| crystal | space group | system | theory | remark | result | measured |
|---|---|---|---|---|---|---|
| Y3CoGa3Sn2 | P-62m, No. 189 | - | r2SCAN | - | convex hull distance ΔE_hull 63 meV atom⁻¹; atomization energy per atom 4.19 eV per atom; N(EF) 0.34 per eV per atom; γ_band 7.20 mJ/(mol K²); density 6.63 g cm⁻³; SOC-corrected formation energy -0.623 eV per atom | - |
| BaAsF5 | Pbcm, No. 57 | - | r2SCAN | - | heat capacity Cv at 50 K 46.9 J/(mol K); heat capacity Cv at 100 K 90.3 J/(mol K); heat capacity Cv at 200 K 135.8 J/(mol K); heat capacity Cv at 298 K 154.0 J/(mol K); heat capacity Cv at 600 K 168.7 J/(mol K); heat capacity Cv at 1000 K 172.2 J/(mol K) | - |
| CoAg2Cu | R3m | - | PBEsol+DMFT | - | electronic specific heat coefficient Cel/T 89.60 mJ/(mol K²) | - |
| ZrInAl | I4_1/amd, No. 141 | - | r2SCAN | - | convex hull distance ΔE_hull 37 meV atom⁻¹; atomization energy per atom 4.36 eV per atom; N(EF) 0.26 per eV per atom; γ_band 1.83 mJ/(mol K²); density 6.47 g cm⁻³ | - |
| A15 Nb3Au | - | - | PBEsol+DMFT | - | electronic specific heat coefficient Cel/T 21.344 mJ/(mol K²) | Sommerfeld coefficient 22.84 mJ/(mol K²) (A15) |
| Zr3Cu9Al2 | Immm, No. 71 | - | r2SCAN | - | convex hull distance ΔE_hull 99 meV atom⁻¹; atomization energy per atom 4.44 eV per atom; N(EF) 0.63 per eV per atom; γ_band 20.9 mJ/(mol K²); density 7.35 g cm⁻³ | - |
| Mn3P | I-4, No. 82 | +0.8% uniaxial strain parallel to [001] | PBEsol+DMFT | - | electronic specific heat coefficient Cel/T 26.840 mJ/(mol K²) | unstrained Mn3P (I-4): Sommerfeld coefficient 104 mJ/(mol K²) |
| Si2OS3 | P-31m, No. 162 | - | a learned potential, harmonic, on a structure that the potential relaxed and DFT didn't | - | upper-to-lower edge frequency ratio of the lowest phonon band gap (machine-learning potential, 1 if no gap) 1.1; vibrational zero-point energy calculated with a machine learning force field 68.9 meV atom⁻¹; harmonic lattice entropy at 298 K from ML force field phonons 127.8 J/(mol K) | - |
| PtNiSe4 | P2/m, No. 10 | in the PtNiS4 lattice | PBEsol+DMFT | - | electronic specific heat coefficient Cel/T 7.452 mJ/(mol K²) | - |
| Nb12PtIn3 | Pmmm, No. 47 | - | r2SCAN | - | convex hull distance ΔE_hull 22 meV atom⁻¹; atomization energy per atom 5.79 eV per atom; N(EF) 1.14 per eV per atom; γ_band 43.2 mJ/(mol K²); density 9.38 g cm⁻³; SOC-corrected formation energy -0.166 eV per atom | - |
| Nb2MoGa2 | P4/mbm | (100) surface, 10.1 Å film | PBEsol+DMFT | - | electronic specific heat coefficient Cel/T 10.225 mJ/(mol K²) | - |
| Fe5B2Si | I4/mcm, No. 140 | - | PBEsol+DMFT | - | electronic specific heat coefficient Cel/T 70.856 mJ/(mol K²) | - |
| La2Pt5Ge | Cm | - | r2SCAN | - | convex hull distance ΔE_hull 74 meV atom⁻¹; atomization energy per atom 6.03 eV per atom; N(EF) 0.40 per eV per atom; γ_band 7.52 mJ/(mol K²); density 12.98 g cm⁻³; SOC-corrected formation energy -0.964 eV per atom | - |
| TiTaRh | C2/m, No. 12 | - | r2SCAN | - | convex hull distance ΔE_hull 67 meV atom⁻¹; atomization energy per atom 6.52 eV per atom; N(EF) 0.67 per eV per atom; γ_band 4.77 mJ/(mol K²); density 11.48 g cm⁻³; SOC-corrected formation energy -0.502 eV per atom | - |
| PrNi2Bi2 | P4/nmm, No. 129 | - | r2SCAN | 4f levels left out | convex hull distance ΔE_hull 117 meV atom⁻¹; N(EF) 0.43 per eV per atom; γ_band 5.05 mJ/(mol K²); density 10.33 g cm⁻³; SOC-corrected formation energy -0.327 eV per atom | - |
| dimorphite (tetraarsenic trisulfide) (As4S3) | Pnma, No. 62 | - | r2SCAN+rVV10, harmonic, at constant volume | - | harmonic heat capacity at 298 K by r2SCAN 158.2 J/(mol K) | - |
| BaAs2O6 | C2/c, No. 15 | - | r2SCAN | - | S_vib(50 K) 16.2 J/(mol K); S_vib(100 K) 51.3 J/(mol K); S_vib(200 K) 118.8 J/(mol K); S_vib(298 K) 177.3 J/(mol K); S_vib(600 K) 306.0 J/(mol K); S_vib(1000 K) 414.0 J/(mol K) | - |
| Pu5Pb4 | P6_3/mcm, No. 193 | - | r2SCAN | - | convex hull distance ΔE_hull 0.0 meV atom⁻¹; atomization energy per atom 3.53 eV per atom; N(EF) 1.26 per eV per atom; γ_band 26.64 mJ/(mol K²); density 13.01 g cm⁻³; SOC-corrected formation energy -0.465 eV per atom | - |
| KGaCr2O8 | C2/m | - | r2SCAN | - | heat capacity Cv at 50 K 48 J/(mol K); heat capacity Cv at 100 K 106 J/(mol K); heat capacity Cv at 200 K 178 J/(mol K); heat capacity Cv at 298 K 217 J/(mol K); heat capacity Cv at 600 K 269 J/(mol K); heat capacity Cv at 1000 K 287 J/(mol K) | - |
| VReSe3Te | Pm | -2% biaxial strain in the (001) plane | PBEsol+DMFT | - | electronic specific heat coefficient Cel/T 4.368 mJ/(mol K²) | - |
| Sr3Mg6In5 | Immm, No. 71 | - | r2SCAN | - | convex hull distance ΔE_hull 4 meV atom⁻¹; atomization energy per atom 2.33 eV per atom; N(EF) 0.50 per eV per atom; γ_band 16.5 mJ/(mol K²); density 4.26 g cm⁻³ | - |
| Rh4Co2Al3Pt3 | Cmmm | 2 + 2 superlattice | PBEsol+DMFT | - | electronic specific heat coefficient Cel/T 77.39 mJ/(mol K²) | - |
| Ni3Sb crystal | - | - | r2SCAN | - | volume change on formation from the elements -20.6 %; formation enthalpy -38.88 kJ/mol; E(compound) − E(competing phases) 10.4 kJ/mol | - |
| Sc3Pd4Ge2Si2 | Immm, No. 71 | - | r2SCAN | - | convex hull distance ΔE_hull 0.0 meV atom⁻¹; atomization energy per atom 5.08 eV per atom; N(EF) 0.41 per eV per atom; γ_band 10.6 mJ/(mol K²); density 6.95 g cm⁻³ | - |
| CaPd6Au6 | Immm, No. 71 | - | r2SCAN | - | convex hull distance ΔE_hull 41 meV atom⁻¹; atomization energy per atom 3.88 eV per atom; N(EF) 0.47 per eV per atom; γ_band 14.3 mJ/(mol K²); density 13.5 g cm⁻³; SOC-corrected formation energy -0.246 eV per atom | - |
| MnPd2As | Fm-3m | - | r2SCAN | - | convex hull distance ΔE_hull 105 meV atom⁻¹; atomization energy per atom 3.93 eV per atom; N(EF) 0.39 per eV per atom; γ_band 3.68 mJ/(mol K²); density 9.30 g cm⁻³ | - |
| B3C17 | R-3, No. 148 | - | r2SCAN, harmonic, at constant volume | - | harmonic heat capacity at 298 K by r2SCAN 148 J/(mol K) | - |
| Ca2AuGe3 | Fmmm, No. 69 | - | r2SCAN | - | convex hull distance ΔE_hull 4 meV atom⁻¹; atomization energy per atom 3.87 eV per atom; N(EF) 0.13 per eV per atom; γ_band 1.92 mJ/(mol K²); density 6.06 g cm⁻³; SOC-corrected formation energy -0.680 eV per atom | - |
| FePd4CuGa2 | P4/mmm | - | r2SCAN | - | convex hull distance ΔE_hull 61 meV atom⁻¹; atomization energy per atom 4.26 eV per atom; N(EF) 0.41 per eV per atom; γ_band 7.84 mJ/(mol K²); density 10.21 g cm⁻³ | - |
| C6H12N6O10Zn | P-1, No. 2 | - | r2SCAN+rVV10 | - | S_vib(50 K) 42 J/(mol K); S_vib(100 K) 136 J/(mol K); S_vib(200 K) 308 J/(mol K); S_vib(298 K) 452 J/(mol K); S_vib(600 K) 802 J/(mol K); S_vib(1000 K) 1138 J/(mol K) | - |
| YPd5P2 | Immm, No. 71 | - | r2SCAN | - | convex hull distance ΔE_hull 65 meV atom⁻¹; atomization energy per atom 4.71 eV per atom; N(EF) 0.50 per eV per atom; γ_band 9.44 mJ/(mol K²); density 8.74 g cm⁻³ | - |
| MnScSn2Te5 | Cmc2_1, No. 36 | - | r2SCAN+rVV10 | - | convex hull distance ΔE_hull 73 meV atom⁻¹; atomization energy per atom 3.60 eV per atom; N(EF) 0.30 per eV per atom; γ_band 6.30 mJ/(mol K²); density 5.76 g cm⁻³; SOC-corrected formation energy -0.583 eV per atom | - |